Formula; Space group; Case; Functional; Remark; Result; measured
monoclinic Ge2SiAs3; No. 12; -; r2SCAN+rVV10; -; calculated electronic band gap 0.72 eV; -
orthorhombic RbCdInF6; No. 74; -; r2SCAN; -; calculated electronic band gap 4.08 eV; -
R-3m MgAl2Se4(0001) on Fm-3m CaF2(111); -; -; r2SCAN+rVV10; -; "separation work 0.33 J m-2; minimum distance across the interface d_min 3.35 angstrom; interface dipole potential -0.30 eV"; -
monoclinic Ac3Si2S8I; No. 15; substitutional Mg impurity at the Ac site, 8f site, fractional coordinates 0.2, 0.38, 0.68; r2SCAN+rVV10 with HSE06 band edges; -; "transition level ε(+/0) measured from the VBM 0.93 eV; donor ionization energy (+/0) 3.07 eV; acceptor ionization energy (0/−) 1.08 eV; transition level ε(0/−) measured down from the CBM 2.93 eV"; -
tetragonal ordered InSb0.5P0.5; No. 122; at T = 600 K; r2SCAN+rVV10; -; "phonon thermal conductivity along the a axis 5.8 W/m-K; phonon thermal conductivity along b 5.8 W/m-K; c-axis lattice thermal conductivity 5.6 W/m-K"; -
triclinic NaPO3 (sodium metaphosphate); No. 2; substitutional Cl impurity at the O site, Wyckoff position 2i (0.13, 0.73, 0.51); HSE06; -; "transition level ε(+/−) measured from the VBM 4.46 eV; transition level ε(+/−) measured down from the CBM 2.74 eV"; -
orthorhombic Ba3TiAs4; No. 62; -; r2SCAN+rVV10; -; average electron effective mass 1.00 m_e; -
Sr2MoO4; Cmce; no spin; r2SCAN+U; -; "volumetric mass density 5.63 g/cm³; total DOS at the Fermi energy 0.447 per eV per atom"; -
hexagonal Y3Co13B2; No. 191; -; r2SCAN; -; "Y 4d electron count per atom (filled states) 2.3; occupied Y 4d band center relative to the Fermi level -2.83 eV; Co 3d electron count per atom (filled states) 7.8; occupied Co 3d band center relative to the Fermi level -2.66 eV; B 2p electron count per atom (filled states) 2.7; occupied B 2p band center relative to the Fermi level -4.16 eV"; -
rhombohedral YMg2Pd9; No. 166; -; r2SCAN; -; "color coordinate L* 82; CIELAB a* 1; colour coordinate b* 4; CIELAB chroma C* 4"; -
monoclinic AlGaSe3; No. 9; -; HSE06; -; cell volume per atom 28.2 A^3/atom; -
crystalline Hf3TaC4 on HfO2, with 7 interfacial O atoms per nm²; -; -; r2SCAN; "a learned potential made the glass; this method failed its lab check"; metal gate effective work function 3.528 eV; -
3R-gallium selenide; -; [11-20] axis strained by +1.6%, remaining dimensions unchanged; HSE06+D3; -; calculated electronic band gap 1.72 eV; unstrained GaSe (R3m): band gap = 2.1 eV (Photoluminescence)
monoclinic BaCa2VF8; No. 10; -; r2SCAN with spin–orbit coupling; -; "MCA constant 0.071 MJ/m³; magneto-crystalline anisotropy energy E_MCA 0.078 meV per magnetic atom; spin-only saturation magnetization μ₀M_s 0.20 T"; -
orthorhombic TiCu2Zn4; No. 65; -; r2SCAN; -; calculated electronic band gap 0.00 eV; -
orthorhombic CsCuUSe3(010); No. 63; Cs termination above 2 Se; r2SCAN+rVV10; -; displacement of surface cesium atoms away from the middle of the slab -0.33 angstrom; -